formula; symmetry; case; experiment; functional; remark; result
YScIn2N4; I-4m2; -; -; PBEsol; -; lowest optical-branch frequency at the BZ center (negative for an imaginary mode) 132.2 1/cm
KCu2NbSe4; Ama2; -; -; r2SCAN; -; ΔHf -0.87 eV per atom
KO3Br; R3m; biaxially strained by +1.2% in the (0001) plane; -; SevenNet-0 (machine-learned potential); -; "strain energy 0.804 meV atom⁻¹; mean biaxial stress (tension positive) 0.599 GPa"
AuCu3-type YIn3; -; +1% biaxial (001) strain at constant perpendicular cell length; -; PBEsol; -; "basal-plane ρλ 11.47 10⁻¹⁶ Ω m²; bulk resistivity × MFP, c direction 10.16 10⁻¹⁶ Ω m²; strain energy 2.239 meV atom⁻¹; mean biaxial stress (tension positive) 1.472 GPa"
rock-salt TiC; -; +1.6% biaxial (110) strain at constant perpendicular cell length; -; r2SCAN; -; lowest optical-branch frequency at the BZ center (negative for an imaginary mode) 466.2 1/cm
Zr4CN3; Pm-3m; -; -; r2SCAN; -; "lowest principal plasma energy 7.06 eV; solar absorptance αs (flat surface) 25 %; plasmonic figure of merit −ε′/ε″ at 800 nm 4.46; optical reflectance for 800 nm light 91 %; luminous transmittance in daylight (10 nm film) 76 %; 800 nm reflectivity contrast between light polarizations 0 points"
Ba2HoBiO6; R-3; -; -; HSE06; 4f levels left out; calculated direct band gap 3.93 eV
ZnFeOCl3; Pmm2; transition: Néel; -; r2SCAN+U+rVV10 fit to orders, Monte Carlo; -; T_N from exchange constants fitted to spin-configuration energies 76 K
rock-salt BaO; Fm-3m; at 6 gigapascals; BaO (Fm-3m) at ambient pressure: highest zone-centre phonon = 146 cm⁻¹ (infrared TO mode); PET-OMAD-S (machine-learned potential); without LO-TO splitting; maximum zone-center phonon frequency (no LO-TO splitting) 123 1/cm
K4ZnCrSe4; Cmme; -; -; PBE; -; "calculated density 3.20 g cm⁻³; decomposition energy ΔEd (compound minus competing phases) 63 meV atom⁻¹; atomization energy per atom 2.83 eV per atom"
GdPt3B; P4mm; -; -; r2SCAN; the magnetic order is undecided; magnetic moment per atom 0.00 μ_B/atom
Sc2Te9; C2/m; nonmagnetic calculation; -; r2SCAN+rVV10; -; ΔHf -0.52 eV per atom
LiHo(CN2)2; C2/m; -; -; r2SCAN+rVV10; -; ΔHf -0.91 eV per atom
WBr2Cl4; C2/m; -; -; HSEsol; -; calculated energy band gap 2.19 eV
LiLa3; Pm-3m; -; -; PET-OMAD-S (machine-learned potential); doubtful: the cell and its end members may not have kept one structure; enthalpy of mixing ΔH_mix with respect to pure Fm-3m lanthanum and Fm-3m lithium -0.659 meV atom⁻¹
IrCuIn2; P4/mmm; -; -; r2SCAN; -; "calculated density 12.00 g cm⁻³; average nearest-neighbor distance 2.799 angstrom; lattice constant a 3.362 angstrom; lattice parameter c 5.940 angstrom; average In-site bond length (8 nearest neighbors) 2.803 angstrom"